DFT-HSE06 run on MgSnVF6 (P-31c) finished: optical dielectric constant = 2.56, n = 1.60, optical anisotropy Δn = 0.013, reflectance in the transparent region below the gap = 0.053, electronic polarizability = 10.3 Å³ per formula unit
r2SCAN shifted to the HSE06 gap run on sainfeldite (Ca5(HAsO4)2(AsO4)2·4H2O) finished: refractive index n (λ → ∞) = 1.62, optical dielectric constant = 2.62, refractive index n (λ = 589 nm) = 1.63, birefringence Δn at long wavelengths = 0.005, birefringence (λ = 589 nm) = 0.005, Abbe number V_d = 60; vs lab value: refractive index 1.61 (sainfeldite, at 589 nm)
DFT-HSE06 run on C7H10CuN2O6 (P-1) finished: size of the largest magnetic moment inside any copper atomic sphere = 0.73 Bohr magnetons
r2SCAN+rVV10 run on Cs3PbBi2 (Ibam) finished: DOS at E_F = 0.51 per eV per atom
AM05 run on Pt2Si (diplatinum silicide) (P-62m) finished: average volume per atom = 14.3 Å³ per atom; vs lab value: Pt2Si (I4/mmm): volume 15.49 Å³/atom (diffraction)
DFT-r2SCAN run on ordered CaMg0.5Zn0.5 (P4/mmm) finished: DOS at E_F = 0.66 per eV per atom
r2SCAN with HSE06 band edges run on rutile tin(IV) oxide (P4_2/mnm), Ge on the Sn site (Ge_{Sn}) finished: unpaired-spin count for q = +1 = 1, unpaired-spin count for q = 0 = 0.00
DFT-PBEsol run on SnPb5S3Te3 (Cm) finished: enthalpy of formation = -0.40 eV/atom
DFT-PBEsol run on CsIrTe2 (R-3m) finished: lowest zone-center optical phonon frequency (negative if imaginary) = 52.30 1/cm
r2SCAN+rVV10 run on NaTlZrCl6 (P-31c) finished: hole effective mass in the ab plane = 0.88 m_e, hole effective mass along c = 0.83 m_e
r2SCAN+rVV10 run on ordered Rb0.5K0.5NaS (P4mm) finished: distance to the convex hull = 9 meV atom⁻¹, E_coh = 2.99 eV/atom, calculated density = 2.47 g/cm^3
DFT-HSE06 run on Cd3(AsO4)2 (cadmium orthoarsenate) (P2_1/c), O vacancy (V_{O}), Wyckoff position 4e at (0.12, 0.56, 0.11) (remark: further charges may be stable) finished: (2+/0) level relative to the valence band maximum = 2.13 eV, (2+/0) level's depth below the conduction band minimum = 1.38 eV
DFT-r2SCAN run on Ti2Ni2Ga (P4/mbm) finished: bulk modulus B_0 = 164 GPa
DFT-r2SCAN run on CdSbS2Cl (Pnma) finished: ω_max = 340 1/cm, highest zone-center longitudinal optical phonon frequency = 340 1/cm
r2SCAN+rVV10 shifted to the HSE06 gap run on Pb2CeCl8 (C2/m) finished: calculated E_onset − E_g = 0.15 eV, direct absorption edge (α = 10 μm⁻¹) = 2.90 eV, linear absorption coefficient (direct transitions, 589 nm) = 0.00 per μm, ideal solar cell efficiency η (thickness L = 0.5 μm, direct absorption) = 10.3 %
DFT-r2SCAN run on Ho3Ru4Si12 (Cmce) finished: minimum Ru–Si interatomic distance = 2.31 Å, minimum Ho–Si interatomic distance = 2.96 Å
r2SCAN+U+rVV10 run on CsLaMnCl6 (P312) finished: average volume per atom = 35.1 Å³ per atom
DFT-r2SCAN run on Ca8IrBi2 (C2/m) finished: Fermi-level density of states g(E_F) in the presence of SOC = 0.39 per eV per atom
r2SCAN0 run on ordered Hg0.6Zn0.4Se0.4Te0.6 (Cm) finished: calculated widest DOS gap near the Fermi level E_F = 1.417 eV, calculated electronic gap between occupied and empty levels = 1.417 eV
DFT-r2SCAN run on Ca2NdNbO6 (P2_1) (remark: 4f moments left out) finished: magnetization M = 0.00 μB per atom
DFT-r2SCAN run on Ti2Mn2IrCoGe2 (P-4m2) finished: a-axis lattice constant = 4.150 Å, lattice parameter c = 5.887 Å
r2SCAN+rVV10 run on (110) Tl2Re3Cl18 surface (P1) (remark: may be polar) finished: specific surface energy = 0.14 J m⁻²
DFT-r2SCAN run on Rb2Re3S6 (C2/c) finished: electron effective mass = 2.10 m_e
DFT-HSE06 run on Sc3C2 (R-3c), Ti on the Sc site (Ti_{Sc}), 1 out of 18 (remark: doubtful: the cells may differ in a second way, such as a distortion that only some of them made, so their differences needn't come from the stated change) finished: substitutional energy = -0.14 eV